Experiment gives C6H6 (P21/c) at ambient pressure a volume of 9.30 Å³/atom (298 K, diffraction). Within rVV10, monoclinic benzene (C6H6) [P21/c] (at 2 GPa) is found to have a volume per atom of 8.1 Å3/atom. C2F6S [P-1, #2] was studied in r2SCAN+rVV10, where its volume per atom equals 13.0 Å3/atom. N2SrZr [R-3m, #166] was studied in hybrid DFT (HSE06), where its volume per atom equals 14.4 Å3/atom. Ag2Cl4RbTl [I222, #23] was studied in r2SCAN+rVV10, where its volume per atom equals 27.5 Å3/atom.